Calculated properties

At the r2SCAN level, monoclinic SrSn(PO4)2 (C2/c) shows a cell volume per atom of 13 A^3/atom. Measurements on SrSn(PO4)2 (C2/c) find a volume of 13.23 Å³/atom (293 K, diffraction).